formula; case; functional; remark; Drude plasma frequency for light polarized along c [eV]; experiment
delafossite CoPdO2; under an applied pressure of 5 GPa; r2SCAN+rVV10; doubtful; 0.242; CoPdO2 (R-3m): plasma energy 0.285 eV (along c, at room temperature, from a fit to reflectance spectra, on a single crystal)